First-principles data

AuBa [P6₃/mmc, no. 194] by DFT (PBE) → density 7.33 g/cc, energy above the lowest-energy combination of other phases 43 meV per atom, crystal binding energy relative to isolated atoms 3.17 eV per atom, N(EF) 0.62 per eV per atom
Au₄LaSi₂ [Cmmm, no. 65] by DFT (r2SCAN) → magnetic moment per atom 0.00 μB/atom
Bi3SbTe2Se4 [R3m] by DFT (r2SCAN) → optical permittivity ε_opt 20.59
YOCl [R3̄m, no. 166] by vdW-DF3-opt2 → atomic volume 19.0 Å³/atom [experiment: YOCl (P4/nmm): volume 16.75 Å³/atom (diffraction)]
NiAs-type TiSb [P6₃/mmc, no. 194], double counting: fixed, kelvin: 600 by PBEsol+DMFT at 600 K with a fixed double counting, paramagnetic → DMFT-calculated electronic gap of the paramagnet 0.0 eV, DMFT mass enhancement 1/Z 1.3, electronic specific heat coefficient γ per formula unit from dynamical mean-field theory 6.6 mJ/(mol K²), largest persistent on-site moment along one axis in the paramagnetic DMFT solution 0.3 Bohr magnetons, largest instantaneous local magnetic moment along one axis from DMFT 1.66 Bohr magnetons
Nd3CuSnS7 [P63] by PBEsol, for one domain at 0 K → absolute value of the piezoelectric charge constant d33 along the c axis 36.3 pC/N
OsGd₂B₆ [Pmma, no. 51] by DFT (PBE) → formation energy -0.58 eV per atom
Nb₂CSe₂ [R3̄m, no. 166] by r²SCAN+rVV10 → density 6.75 g/cc, crystal binding energy relative to isolated atoms 6.25 eV per atom, N(EF) 0.20 per eV per atom